## Ag3AsS4 (silver thioarsenate) (space group I-42m)
r2SCAN meta-GGA results
formation energy: -0.14 eV per atom

## Sn7Ge15IrO44(AsO4) (space group P1)
r2SCAN meta-GGA results
formation energy: -1.68 eV per atom

## ZnAuF3 (space group Pbca)
r2SCAN meta-GGA results
formation energy: -1.82 eV per atom

## SrZnP (space group C2/m)
PBEsol+D3(BJ) results
formation energy: -0.78 eV per atom

## Cu3Au-type Pd3Sn
BLYP results
formation energy: -0.37 eV per atom

## Y2RhSi2 (space group C2/m)
r2SCAN meta-GGA results
formation energy: -1.03 eV per atom

## Cu2CdSiSe3.583S0.417 (space group Pmn2_1), chemically disordered alloy
r2SCAN meta-GGA results
formation energy: -0.49 eV per atom

## TlCdPuTe3 (space group Cmcm)
r2SCAN+rVV10 results
formation energy: -0.85 eV per atom

## EuAgAs (space group P6_3/mmc)
SevenNet-0 (machine-learned potential) results
formation energy: -0.81 eV per atom

## Co2MnGe (space group Fm-3m)
r2SCAN meta-GGA results
formation energy: -0.27 eV per atom
measured: formation enthalpy -126.4 kJ/mol (powder, 298 K, high-temperature direct synthesis calorimetry)

## Sr3BN3 (space group P4/mmm)
r2SCAN meta-GGA results
formation energy: -1.11 eV per atom

## In2STe2 (space group Imm2)
r2SCAN meta-GGA results
formation energy: -0.53 eV per atom

## MoHg7P12N (space group P6_3)
r2SCAN+rVV10 results
formation energy: 0.14 eV per atom

## BaAg4O3 (space group Pbcm)
r2SCAN meta-GGA results
formation energy: -0.85 eV per atom

## Cu4O3 (space group I4_1/amd)
r2SCAN+D4 results
formation energy: -0.65 eV per atom

## dolomite (calcium magnesium carbonate)
PET-OMat (a learned potential that was trained on PBE), at its own relaxed structure and not DFT's results
formation energy: -2.15 eV per atom
measured: formation enthalpy -2326.3 kJ/mol (dolomite, 298 K)

## HfCuGeAs (space group P4/nmm)
r2SCAN meta-GGA results
formation energy: -0.56 eV per atom

## In2ZrS3 (space group P2_1/m)
r2SCAN+rVV10 results
formation energy: -1.11 eV per atom

## GeBN2Cl (space group Cmcm)
r2SCAN+rVV10 results
formation energy: -0.68 eV per atom

## Cu6InSn (space group Fm-3m)
rev-vdW-DF2 results
remark: doubtful: it includes the strain energy of another functional's geometry
formation energy: 0.11 eV per atom

## MnSn2F11 (space group C2)
r2SCAN+U results
formation energy: -2.61 eV per atom

## Sc2S5O13 (space group P-1)
r2SCAN+rVV10 results
formation energy: -1.82 eV per atom

## GaBi3Se2Te4 (space group Imm2)
r2SCAN meta-GGA results
formation energy: -0.08 eV per atom

## BaTe4O9 (space group C2/c)
r2SCAN+rVV10 results
formation energy: -1.51 eV per atom

## RhCu4Al5 (space group C2/m)
r2SCAN meta-GGA results
formation energy: -0.39 eV per atom

## ZrFe2B2 (space group I4/mmm)
r2SCAN meta-GGA results
formation energy: -0.55 eV per atom

## ErNi2ScO5 (space group P-1)
r2SCAN+U results
formation energy: -2.74 eV per atom

## HfAuCuZn (space group F-43m)
DFT (PBEsol) results
formation energy: -0.32 eV per atom

## CdSn (space group Pm-3m)
rVV10 results
remark: doubtful: it includes the strain energy of another functional's geometry
formation energy: 0.10 eV per atom

## Zr2MoN2 (space group I4/mmm)
DFT (PBEsol) results
formation energy: -1.37 eV per atom

## Ta7Ir6B8 (space group P6/m)
r2SCAN meta-GGA results
formation energy: -0.71 eV per atom

## NaAl(CO3)2 (space group R-3)
HSE06 hybrid DFT results
formation energy: -2.00 eV per atom